At the r2SCAN meta-GGA level, Ti5GeSb2 (space group No. 140) shows an averaged Ti self-IFC of 138 N/m, an averaged Ge self-IFC of 179 N/m and an averaged Sb self-IFC of 179 N/m. At the r2SCAN with HSE06's shift level, non-crystalline In2O3–Ga2O3–SiO2 (75.2 mol% In2O3, 8.3 mol% Ga2O3, 16.5 mol% SiO2) (remark: a learned potential made the glass) shows a refractive index at 633 nm of 2.052. At the r2SCAN meta-GGA level, MgPtCuAl (space group No. 216) shows a Re εr at 633 nm wavelength of -8.7 and an Im(ε) at 633 nm of 5.0. At the r2SCAN+rVV10 with HSE06 band edges level, vanadium substituting for tin in Mg2SnSiAs4 (space group No. 82) (under the most favorable growth conditions for the defect) shows a formation energy (EF = Eg/2) of 1.45 eV. According to HSE06 hybrid DFT, Ce_Hf in hafnium titanate (space group No. 2) has a 0–0 transition energy for hole capture starting from charge state -1 of 3.28 eV, a structural relaxation energy after a defect of charge -1 captures a hole of 0.95 eV, an average phonon energy ⟨ħω⟩ for hole trapping at a defect of charge -1 of 79 meV, a lower bound on the HR factor for hole capture at charge -1 of 12.0, a classical hole capture barrier (q = -1) of 1.44 eV and an Eem (radiative h⁺ capture, initial charge -1) of 2.33 eV. At the r2SCAN+rVV10 level, Zr9S2(001) with a NbP(001) overlayer shows a minimum distance across the interface d_min of 2.75 Å. At the r2SCAN+rVV10 level, Cs7SbH2Br2 (space group Imm2) shows a heat of formation of -0.91 eV atom⁻¹. According to PET-OMAD-S (machine-learned potential), InScN2 (space group No. 26) (lattice parameters set to InGaN2 values) has a GH of 33.24 GPa, a Hill Young's modulus EH of 94.74 GPa, a Voigt-Reuss-Hill Poisson ratio ν_VRH of 0.425, a polycrystalline longitudinal elastic wave velocity vl of 6.608 km s⁻¹, a transverse elastic wave velocity in the polycrystal of 2.384 km s⁻¹ and a ΘD (elastic) of 340.0 K. According to r2SCAN meta-GGA, Sc8Cu2Ga (space group No. 12) has a shear modulus G of 32.9 GPa, a Young's modulus E of 84.8 GPa, a Poisson's ratio of 0.29, a D_calc of 4.01 g/cm3, a B of 66.4 GPa and a universal anisotropy index (5G_V/GR + KV/KR − 6) of 0.51. According to r2SCAN meta-GGA, CrAs2F (space group No. 5) has a D_calc of 5.01 g/cm3. According to SG4, Ti3Ga (space group No. 223) has an average volume per atom of 15.7 Å³ per atom. In experiments on Ti3Ga (P63/mmc), the volume is 16.54 Å³/atom (diffraction). According to r2SCAN+U, K2TlPu3O12 (space group No. 166) has a magnetic moment per atom of 0.06 μ_B/atom. According to r2SCAN meta-GGA, Ni2AuAl3 (space group P4/mmm) has a heat of formation of -0.54 eV atom⁻¹. According to HSE06 hybrid DFT, Si_C–Ga_Si in 4H-carborundum (remark: Ga_Si–Si_C(+5) can rearrange into a lower defect; Ga_Si–Si_C(+5) may not be converged; Ga_Si–Si_C can rearrange into a lower defect; shallow levels aren't counted) has a max. stable charge state of 5 e. According to r2SCAN meta-GGA, Na3Mg2P5O16 (space group No. 13) has an electric field gradient Vzz at Mg of 0.85 ×10²¹ V/m², an EFG asymmetry parameter η at the Mg site of 0.54, an absolute value of the nuclear quadrupole coupling constant of magnesium of 4.08 MHz and a highest Mg NQR frequency of 1.16 MHz. According to r2SCAN+U, MgFe2F6 (space group No. 58) has an energy above the convex hull of 55 meV atom⁻¹ and a D_calc of 3.69 g/cm3. According to WC, the (0001) face of Pd3Zn2Al2 (space group No. 166) (20.4 Å thin film) has a N(E) within ~0.2 eV of EF of 0.308 states/eV per atom. At the r2SCAN meta-GGA level, Cu15Au4Ge (space group P4/mmm) shows a 3d-projected local density of states at the Fermi level per eV per copper atom of 0.11, a 5d-projected local density of states at the Fermi level per eV per gold atom of 0.088, a 4s-projected local density of states at the Fermi level per eV per germanium atom of 0.12 and a 4p-projected local density of states at the Fermi level per eV per germanium atom of 0.61. According to r2SCAN+rVV10, Ag2InSiTe4 (space group No. 42) has a number of electrons in occupied 5s states per Te atom of 1.8, a DOS-weighted average of E − EF over occupied Te 5s states of -11.92 eV, a number of electrons in occupied 5p states per Te atom of 4.4 and a DOS-weighted average of E − EF over occupied Te 5p states of -3.38 eV. At the r2SCAN meta-GGA level, Sc3MgRh2 (space group P4/mmm) shows a heat of formation of -0.73 eV atom⁻¹. At the r2SCAN meta-GGA level, Ag3GeCl2F6 (space group No. 12) shows a magnetic polarization J of 0.056 T and a degree of spin polarisation at the Fermi energy of -60 %. According to r2SCAN meta-GGA, V_Mg^{×} in magnesium orthotellurate (space group No. 148) (Mg-rich limit) has a formation enthalpy of 9.93 eV. According to r2SCAN+rVV10, dicesium trisulfide (space group No. 36) has an average QTAIM atomic volume of Cs of 37.6 Å³ and an average QTAIM atomic volume of S of 30.5 Å³. According to r2SCAN+rVV10 shifted to the HSE06 gap, KEuPS4 (space group No. 11) has a calculated offset of the absorption onset above the band gap of 0.17 eV, a direct absorption onset at α = 10 μm⁻¹ of 2.77 eV, a direct-transition absorption coefficient α(589 nm) of 0.00 per μm and a maximum theoretical PV efficiency for a 0.5-micrometer-thick absorber (direct absorption only) of 15.4 %. According to r2SCAN+rVV10 shifted to the HSE06 gap, KCaI3 (space group Cmcm) has a static refractive index n(0) of 1.88, a high-frequency relative permittivity of 3.54, a refractive index at 589 nm of 1.93, a Δn (long-wavelength limit) of 0.008, an optical anisotropy Δn (589 nm) of 0.010 and an Abbe value of 26. At the DFT (PBEsol) level, yttrium orthoscandate (space group No. 11) shows an average volume per atom of 12.7 Å³ per atom. At the r2SCAN meta-GGA level, Cu2ZnSiS4 (space group Pmn21) (remark: signs depend on the cell's orientation) shows a second-order non-linear optical coefficient d33 of 9.25 pm/V, a second-order non-linear optical coefficient d31 of 2.54 pm/V and a second-order non-linear optical coefficient d32 of 0.36 pm/V. At the r2SCAN meta-GGA level, V2Sn (space group No. 139) (under 6 GPa pressure) shows a N(E) within ~0.2 eV of EF of 0.623 states/eV per atom and an avg. Fermi velocity vF of 3.427 10⁵ m/s. According to r2SCAN+rVV10, NaCl-type sodium iodide has a 1D u_rms(Na) at 298 K of 0.175 Å and a 1D u_rms(I) at 298 K of 0.150 Å. At the DFT-LDA level, BeHgPbSe4 (space group Ama2) shows a N(E) within ~0.4 eV of EF of 0.417 states/eV per atom. At the r2SCAN+U level, SrYCoO4 (space group P1) shows a heat of formation of -2.72 eV atom⁻¹. According to r2SCAN+rVV10, Tl3Pb2NpSe6 (space group C2/m) has a hole eff. mass (18° from bc-plane normal) of 1.2 m₀, a m* of holes at 18° from the c-axis of 1.4 m₀ and a hole effective mass along the b axis of 2.4 m₀.